{"compound": "HfTe2", "space_group": "P6_3mc", "method": "r2SCAN+rVV10", "remark": "doubtful", "DOS within ~0.4 eV of EF [states/eV per atom]": 0.185}
{"compound": "Ag7Al", "space_group": "Pmmm", "system": "substitutional Au on the Ag site (site 3 of 4), 1-in-28 replacement", "method": "r2SCAN", "DOS within ~0.4 eV of EF [states/eV per atom]": 0.260}
{"compound": "HfAuZn4", "space_group": "P6/mmm", "method": "HSE06", "DOS within ~0.4 eV of EF [states/eV per atom]": 0.303}
{"compound": "MgY4Rh5", "space_group": "P4/mmm", "system": "neutral missing Rh atom (site 1 of 3), 40-atom supercell", "method": "LDA", "DOS within ~0.4 eV of EF [states/eV per atom]": 0.486}
{"compound": "TiVGe", "space_group": "P4/nmm", "method": "LDA", "DOS within ~0.4 eV of EF [states/eV per atom]": 0.617}
{"compound": "Hf3PdNiAuAl3", "space_group": "P3", "system": "neutral H interstitial, 27-atom supercell", "method": "LDA", "DOS within ~0.4 eV of EF [states/eV per atom]": 0.496}
{"compound": "Cu6BiO8", "space_group": "Fm-3m", "system": "neutral O interstitial, 30-atom cell", "method": "r2SCAN", "DOS within ~0.4 eV of EF [states/eV per atom]": 0.591}
{"compound": "Hf5Ti2C7", "space_group": "P-1", "system": "substitutional Ta on the Hf site (site 3 of 3), 1-in-10 replacement", "method": "r2SCAN+D3(BJ)", "DOS within ~0.4 eV of EF [states/eV per atom]": 0.144}
{"compound": "Mo2WAl9", "space_group": "Fmmm", "method": "HISS", "DOS within ~0.4 eV of EF [states/eV per atom]": 0.264}
{"compound": "ZrCo4Pd", "space_group": "F-43m", "system": "substitutional Mn on the Co site, 1-in-16 replacement", "method": "PBEsol", "DOS within ~0.4 eV of EF [states/eV per atom]": 1.224, "spin polarisation in the vicinity of the Fermi level [%]": -59.15, "total magnetization of the cell [μB]": 23.32, "max. atomic spin moment ms [μB]": 2.639}
{"compound": "Ta2IrNi8", "space_group": "C2/m", "system": "+0.75% (001) biaxial strain", "method": "HSE06", "DOS within ~0.4 eV of EF [states/eV per atom]": 0.580}
{"compound": "Co2B", "space_group": "I4/mcm", "method": "WC", "DOS within ~0.4 eV of EF [states/eV per atom]": 1.050, "spin polarisation in the vicinity of the Fermi level [%]": -49.27, "max. atomic spin moment ms [μB]": 0.999, "experiment": "ordered moment = 0.76 μB (tetragonal I4/mcm, for Co, magnetization)"}
{"compound": "Sc4Pb5Ge3", "space_group": "Cm", "method": "BLYP", "DOS within ~0.4 eV of EF [states/eV per atom]": 0.556}
{"compound": "PtCuAl", "space_group": "P-3m1", "system": "neutral missing Cu atom (site 2 of 2), 36-atom supercell", "method": "EV93", "DOS within ~0.4 eV of EF [states/eV per atom]": 0.340}
{"compound": "IrRhPt10", "space_group": "C2/m", "method": "r2SCAN", "DOS within ~0.4 eV of EF [states/eV per atom]": 1.445, "max. Γ phonon freq. (computed cell) [cm^-1]": 204.2, "mixing enthalpy with respect to Cmmm RhPt5 and Cmmm IrPt5 [meV atom⁻¹]": -1.986}
{"compound": "TiW2CrCo8", "space_group": "P3m1", "method": "PBEsol", "DOS within ~0.4 eV of EF [states/eV per atom]": 1.442, "spin polarisation in the vicinity of the Fermi level [%]": -5.67, "max. atomic spin moment ms [μB]": 1.954}
{"compound": "CdZn2BiSb", "space_group": "P3m1", "system": "3/3 superlattice", "method": "HSE06", "DOS within ~0.4 eV of EF [states/eV per atom]": 0.224}
{"compound": "Hf2Zr2CrN5", "space_group": "Immm", "system": "spin polarisation off", "method": "PBEsol", "DOS within ~0.4 eV of EF [states/eV per atom]": 0.555, "energy referenced to the state obtained from a ferromagnetic (FM) initial guess [meV per Cr atom]": 439.9}
{"compound": "Mg2CoCu3", "space_group": "R-3m", "method": "r2SCAN", "DOS within ~0.4 eV of EF [states/eV per atom]": 0.848, "max. Γ phonon freq. (computed cell) [cm^-1]": 321.6}
{"compound": "Au2In5Sn3", "space_group": "P1", "method": "HSE06", "remark": "doubtful", "DOS within ~0.4 eV of EF [states/eV per atom]": 0.352, "mixing enthalpy with respect to Ccce AuSn4 and Ccce AuIn4 [meV atom⁻¹]": -13.47}
{"compound": "TiW2Mn", "space_group": "P4/nmm", "method": "LDA", "DOS within ~0.4 eV of EF [states/eV per atom]": 0.612}
{"compound": "Sc3Hf2AlRh6", "space_group": "Immm", "system": "-2.4% (010) biaxial strain", "method": "PBEsol", "DOS within ~0.4 eV of EF [states/eV per atom]": 0.574, "strain-induced change in total energy [meV atom⁻¹]": 2.273, "direction-averaged in-plane stress σip (positive for tension) [GPa]": -0.289}
{"compound": "ordered Zr0.25Ti0.75N", "space_group": "Cmmm", "system": "substitutional O on the N site (next to 5 Ti and 1 Zr), 25% O doping", "method": "optB86b-vdW", "DOS within ~0.4 eV of EF [states/eV per atom]": 0.395}
{"compound": "Ta4Co7Ag", "space_group": "R-3m", "system": "uniaxially strained by -3% along [1-100]", "method": "r2SCAN", "DOS within ~0.4 eV of EF [states/eV per atom]": 1.025, "spin polarisation in the vicinity of the Fermi level [%]": -1.24, "max. atomic spin moment ms [μB]": 1.669, "strain-induced change in total energy [meV atom⁻¹]": 8.533, "σ_uniaxial (tensile > 0) [GPa]": -7.171}